DFT results

RbCa2Cl5 (space group Immm)
functional: r2SCAN+rVV10
energy above hull: 20 meV/atom
cohesive energy: 4.16 eV/atom
density: 2.69 g/cm³

PtCoCuS$_{4}$ (space group Imma), at T = 300 K
functional: r²SCAN
frequency below which heat is carried in 100 nm grains (50%): 79 cm-1
frequency below which heat is carried in 100 nm grains (90%): 191 cm-1

alpha-germanium selenide
functional: HSE06 with spin-orbit coupling
calculated band gap: 1.3 eV
expt.: band gap 1.2 eV (optical)

BeLi$_{2}$GeSe$_{4}$ (space group I$\bar{4}$)
functional: r²SCAN
shear modulus: 21.4 GPa
Young's modulus: 55.0 GPa
Poisson ratio: 0.28
density: 3.95 g/cm³
hydrostatic bulk modulus: 42.2 GPa
universal anisotropy index: 1.2

SnAlLa$_{2}$ (space group Amm2)
functional: r²SCAN
states at Fermi level with spin-orbit coupling: 0.49 per eV per atom

Sc$_{6}$SiTe$_{3}$S$_{2}$ (space group C2/m)
functional: r²SCAN
field gradient Vzz (Si): 0.32 ×10²¹ V/m²
field gradient's asymmetry (Si): 0.16
field gradient Vzz (S): -0.74 ×10²¹ V/m²
field gradient's asymmetry (S): 0.01
quadrupole coupling size (S): 1.24 MHz
highest NQR line (S): 0.622 MHz

NiLi$_{2}$Cl$_{5}$ (space group Cmcm)
functional: r2SCAN+U+rVV10
quadrupole coupling size (Ni): 7.18 MHz
highest NQR line (Ni): 3.59 MHz

ScHf3Zr2N6 (space group C2/m)
functional: r²SCAN
electrons per atom (filled shells, N 2p): 4.2
band centre from the Fermi level (filled shells, N 2p): -5.45 eV

InAgBa$_{2}$P$_{2}$H$_{2}$ (space group Pmna)
functional: r²SCAN
bulk modulus: 44 GPa

Fm-3m Ir2P(100) on P63/mmc WS2(0001)
functional: r2SCAN+rVV10
remark: this method failed a lab check: work of separation
work of separation: 1.75 J/m²

Sc$_{4}$COS$_{2}$ (space group P2/m)
functional: r²SCAN
shear modulus: 94.4 GPa
Young's modulus: 229 GPa
Poisson ratio: 0.21
density: 3.85 g/cm³
hydrostatic bulk modulus: 133 GPa
universal anisotropy index: 0.09

InFe$_{2}$Sc$_{8}$ (space group Imm2)
functional: r²SCAN
electrons per atom (filled shells, In 5p): 3.0
band centre from the Fermi level (filled shells, In 5p): -2.05 eV

Ba$_{2}$SiSe$_{3}$S (space group P2$_{1}$/m)
functional: r2SCAN and r2SCAN+rVV10
static dielectric constant: 16

YTlGeCl$_{6}$ (space group P312)
functional: r2SCAN+rVV10
nearest neighbours (Y–Cl): 2.64 Å
nearest neighbours (Ge–Cl): 2.66 Å
nearest neighbours (Tl–Cl): 3.15 Å

GaPd$_{5}$Y (space group P4/mmm)
functional: r²SCAN
states at the Fermi level: 0.29 per eV per atom

RbCsSiTeSe$_{2}$ (space group C2/m)
functional: r2SCAN+rVV10
mean Bader charge (Cs): 0.79 e
mean Bader charge (Rb): 0.81 e
mean Bader charge (Si): 1.83 e
mean Bader charge (Te): -0.91 e
mean Bader charge (Se): -1.26 e

SrAg2NpBr8 (space group P-1)
functional: r2SCAN+U
band centre from the valence band top (filled shells, Br 4p): -2.15 eV

Cs2K5O2Br3 (space group I4/mmm)
functional: r2SCAN+rVV10 shifted to the HSE06 gap
refractive index at 589 nm (across c): 1.68
refractive index at 589 nm (along c): 1.78

MnAlSi (space group I4mm)
functional: r²SCAN
energy above hull: 29 meV/atom
cohesive energy: 4.12 eV/atom
density: 5.13 g/cm³

SrAl2Sb2O7 (space group R32), Te on Sb's site, in the growth that favours it most
functional: r2SCAN with HSE06 band edges
formation energy with Fermi level in mid gap: 1.64 eV

Ga$_{3}$InSe$_{4}$Te$_{2}$ (space group Cm)
functional: PET-MAD-S 1.6+D3(BJ) (machine-learned potential)
lowest optical phonon at the zone centre (negative if imaginary): 41.24 cm⁻¹

MnW$_{2}$Ti (space group F$\bar{4}$3m), j: 0.9, double counting: fixed, bands: r2scan, kelvin: 600
functional: r2SCAN+DMFT at 600 K with J = 0.9 eV and a fixed double counting, paramagnetic
paramagnet's gap by DMFT: 0.0 eV
mass enhancement by DMFT: 1.27
paramagnet's largest lasting local moment along one axis by DMFT: 0.41 μB

MnNi15 (space group Pm-3m)
functional: SevenNet-l3i5 (machine-learned potential)
remark: without LO-TO splitting
highest zone-center phonon frequency: 281 cm⁻¹

CaNiO3 (space group I4/mcm), (100) surface, 10.1 Å film
functional: r²SCAN
calculated band gap: 0.0 eV

In$_{2}$FeCuO$_{5}$ (space group P$\bar{6}$m2)
functional: r2SCAN+U+rVV10
largest atomic moment: 3.82 μB
magnetisation: 0.00 T
lead of parallel spins over the best other order: -200 meV per magnetic atom

SnCaS$_{2}$ (space group P4/mmm)
functional: GGA-PBEsol
formation energy: -1.3 eV per atom

Ra2SH2 (space group I4/mmm)
functional: PET-MAD-S 1.6 (machine-learned potential)
lowest optical phonon at the zone centre (negative if imaginary): 50.57 cm⁻¹

FeMnNiS$_{3}$ (space group P2$_{1}$/m)
functional: r2SCAN+rVV10
vibrational free energy (50 K): 39 meV/atom
vibrational free energy (100 K): 36 meV/atom
vibrational free energy (200 K): 21 meV/atom
vibrational free energy (298 K): -5 meV/atom
vibrational free energy (600 K): -124 meV/atom
vibrational free energy (1000 K): -341 meV/atom

BeFe$_{2}$W (space group Fm$\bar{3}$m)
functional: r²SCAN
remark: the magnetic order is undecided
largest atomic moment: 2.02 μB
magnetisation: 0.00 T
size of the spin polarisation at Fermi level: 0.00 %
lead of parallel spins over the best other order: -3 meV per magnetic atom

C$_{13}$H$_{16}$N$_{4}$O$_{4}$S (space group P$\bar{1}$)
functional: r2SCAN+rVV10
electron mass (at 4° from a): 10 m_e

RhAuF$_{5}$ (space group C2/c)
functional: r²SCAN
electron density of states mass: 6.3 m_e
effective density of conduction states at 300 K: 4e+20 per cm³
distance to the next conduction band of its spin: 0.10 eV
distance to the conduction bottom of the other spin: 0.91 eV
hole mass: 2.7 m_e
hole density of states mass: 1.9 m_e

Ga$_{2}$Ag$_{2}$TeSe$_{3}$ (space group C2), electron carriers
functional: r2SCAN with spin–orbit coupling
Seebeck coefficient at 300 K (doping 1e+18 per cm³): -203 μV/K
Seebeck coefficient at 300 K (doping 1e+19 per cm³): -68 μV/K